Calculated properties

When LiRuC2O6 (R-3) is calculated with r²SCAN, the elastic stiffness constant C44 is 35.59 GPa, the maximum local spin moment is 0.720 μ_B, the ν_H is 0.269, the longitudinal acoustic velocity (polycrystalline average) is 6.116 km s⁻¹, the v_t (polycrystal) is 3.439 km s⁻¹ and the Debye temperature derived from elastic moduli is 543.5 K.

We ran vdW-DF-cx on Na (Im-3m) (remark: from a calculation that gave no moduli) and found that its elastic stiffness constant C44 is 5.5 GPa and its elastic stiffness constant C66 is 5.5 GPa. Experimentally, Na (Im-3m) has a C44 of 4.3 GPa (single crystal, 298 K).

We ran optB88-vdW on GaHfS2 (R-3m) and found that its elastic stiffness constant C44 is 0.29 GPa.

We ran MACE-MPA-0+D3(BJ) (machine-learned potential) on ordered In0.75Ga0.25Se (R3m) and found that its elastic stiffness constant C44 is 9.28 GPa and its ν_H is 0.261.

When PtCoY2 (P4/mmm) is calculated with SevenNet-l3i5 (machine-learned potential), the elastic stiffness constant C44 is 5.89 GPa, the ν_H is 0.421, the longitudinal acoustic velocity (polycrystalline average) is 3.582 km s⁻¹, the v_t (polycrystal) is 1.324 km s⁻¹ and the Debye temperature derived from elastic moduli is 163.8 K.

When CuSrSb (P-6m2) is calculated with MACE-MPA-0 (machine-learned potential), the elastic stiffness constant C44 is 24.49 GPa, the ν_H is 0.210, the longitudinal acoustic velocity (polycrystalline average) is 3.803 km s⁻¹, the v_t (polycrystal) is 2.305 km s⁻¹ and the Debye temperature derived from elastic moduli is 252.8 K. When CuSrSb (P63/mmc) is measured, the longitudinal speed of sound is 4.237 km/s (polycrystal, 295 K, ultrasonic pulse), the transverse speed of sound is 2.5 km/s (polycrystal, 295 K, ultrasonic pulse) and the Debye temperature is 279 K (polycrystal, from elastic constants, from room-temperature ultrasonic sound velocities).

We ran SevenNet-0 (machine-learned potential) on Na6AgAuO2 (P-6m2) and found that its elastic stiffness constant C44 is 3.09 GPa, its ν_H is 0.322, its longitudinal acoustic velocity (polycrystalline average) is 2.791 km s⁻¹, its v_t (polycrystal) is 1.430 km s⁻¹ and its Debye temperature derived from elastic moduli is 164.4 K.

We ran Stillinger-Weber (force field) on Cd3ZnS2Te2 (P3m1) and found that its elastic stiffness constant C44 is 26.71 GPa, its ν_H is 0.281, its longitudinal acoustic velocity (polycrystalline average) is 4.092 km s⁻¹, its v_t (polycrystal) is 2.258 km s⁻¹ and its Debye temperature derived from elastic moduli is 247.3 K.

We ran PET-OMat-S (machine-learned potential) on LiCuAl2S4 (I-4) and found that its elastic stiffness constant C44 is 40.22 GPa, its highest zone-center phonon frequency of the computed cell is 424.1 cm⁻¹, its ν_H is 0.299, its longitudinal acoustic velocity (polycrystalline average) is 6.120 km s⁻¹, its v_t (polycrystal) is 3.276 km s⁻¹ and its Debye temperature derived from elastic moduli is 406.6 K.

When BiSrBaBr (R-3m) is calculated with PET-MAD-S 1.6 (machine-learned potential), the elastic stiffness constant C44 is 17.04 GPa, the highest zone-center phonon frequency of the computed cell is 133.0 cm⁻¹, the ν_H is 0.297, the longitudinal acoustic velocity (polycrystalline average) is 2.834 km s⁻¹, the v_t (polycrystal) is 1.523 km s⁻¹ and the Debye temperature derived from elastic moduli is 145.3 K.

When ZnPd3Ag2 (P4/mmm) is calculated with SevenNet-0 (machine-learned potential), the elastic stiffness constant C44 is 51.57 GPa, the ν_H is 0.398, the longitudinal acoustic velocity (polycrystalline average) is 3.995 km s⁻¹, the v_t (polycrystal) is 1.644 km s⁻¹ and the Debye temperature derived from elastic moduli is 219.8 K.

When CdZn2Y2 (P4/mbm) (constrained to the Y2Zn2In lattice) is calculated with PBEsol, the elastic stiffness constant C44 is 47.97 GPa, the ν_H is 0.281, the longitudinal acoustic velocity (polycrystalline average) is 4.202 km s⁻¹, the v_t (polycrystal) is 2.318 km s⁻¹ and the Debye temperature derived from elastic moduli is 274.8 K.